[experimental] Cs2GaP4H3O14 (P21/c, 48 atoms per cell, diffraction): cell volume = 677.3 Å³
[experimental] KEuPSe4 (Pnma, Z = 4, 170 K, diffraction): cell volume = 847.7 Å³
[experimental] SmBRh3 (Pm-3m, 5 atoms per cell, diffraction): cell volume = 73.82 Å³
[experimental] Cs2LiLaCl6 (elpasolite (cubic K2NaAlF6 type), Fm-3m, 40 atoms per cell, powder X-ray diffraction): cell volume = 1233 Å³
[experimental] C3H4O2 (P212121, Z = 8, 150 K, diffraction): cell volume = 614.6 Å³
[experimental] KBiP4O12 (P21/c, 72 atoms per cell, diffraction): cell volume = 971.8 Å³
[experimental] C3H5O2N2 (P-1, Z = 4, 293 K, diffraction): cell volume = 449.9 Å³
[experimental] Fe3Pt (cP4, Pm-3m, 4 atoms per cell): cell volume = 53.16 Å³
[experimental] ThPb3 (Pm-3m, 4 atoms per cell, diffraction): cell volume = 114.7 Å³
[experimental] NaCaIrH6 (F-43m, 36 atoms per cell, powder diffraction): cell volume = 377.9 Å³
[experimental] Cu (Fm-3m, 4 atoms per cell, diffraction): cell volume = 47.24 Å³
[experimental] GdFe3(BO3)4 (trigonal low-temperature phase, P3121, Z = 3, single crystal, 90 K, single-crystal X-ray diffraction): cell volume = 593.7 Å³
[experimental] SrCu2Sb2 (CaBe2Ge2-type tetragonal, P4/nmm, 10 atoms per cell, 300 K, powder XRD): cell volume = 222.3 Å³
[experimental] Al8Cr5 (R3m, hexagonal axes, Z = 6, diffraction): cell volume = 1112 Å³
[experimental] H3C2SN3 (P21/c, 36 atoms per cell, 120 K, diffraction): cell volume = 407.8 Å³
[experimental] CuI (F-43m, Z = 4, X-ray diffraction): cell volume = 221.9 Å³
[experimental] EuH4S2NO8 (P21/c, 64 atoms per cell, 296 K, diffraction): cell volume = 672.7 Å³
[experimental] Hf2Ni (I4/mcm, 12 atoms per cell, diffraction): cell volume = 215.5 Å³
[experimental] KReO4 (I41, 24 atoms per cell, diffraction): cell volume = 404.2 Å³
[experimental] RbCl (Fm-3m, 8 atoms per cell, diffraction): cell volume = 285 Å³
[experimental] CoSnRh2 (I4/mmm, 8 atoms per cell): cell volume = 118.3 Å³
[experimental] CeSi2 (Cc (ThSi2 type), I41/amd, 12 atoms per cell): cell volume = 245 Å³
[experimental] CeSi2Ir2 (I4/mmm, Z = 2, diffraction): cell volume = 170 Å³
[experimental] CeSbAu (P63/mmc, 12 atoms per cell, 295 K, diffraction): cell volume = 306.7 Å³
[experimental] NH4H2AsO4 (H2_2 (KH2PO4 type), I-42d, Z = 4): cell volume = 462.5 Å³
[experimental] C21H15NO8 (P1, Z = 1, 294 K, diffraction): cell volume = 456.5 Å³
[experimental] YbFe4Sb12 (filled skutterudite, Im-3, 34 atoms per cell): cell volume = 768.1 Å³
[experimental] CaNiGeH (P4/nmm, 8 atoms per cell, diffraction): cell volume = 124.5 Å³
[experimental] Zn2NiP2H8O12 (Pnma, 100 atoms per cell, 293 K, diffraction): cell volume = 965 Å³
[experimental] CaTi2O4 (orthorhombic CaTi2O4 type (Bbmm), Cmcm, 28 atoms per cell, Bbmm setting, single crystal X-ray diffraction): cell volume = 303.9 Å³
[experimental] H7C4NO (Pbca, 104 atoms per cell, 294 K, diffraction): cell volume = 998.9 Å³
[experimental] NiBi (NiAs type, P63/mmc, Z = 2, 55 at% Ni): cell volume = 76.61 Å³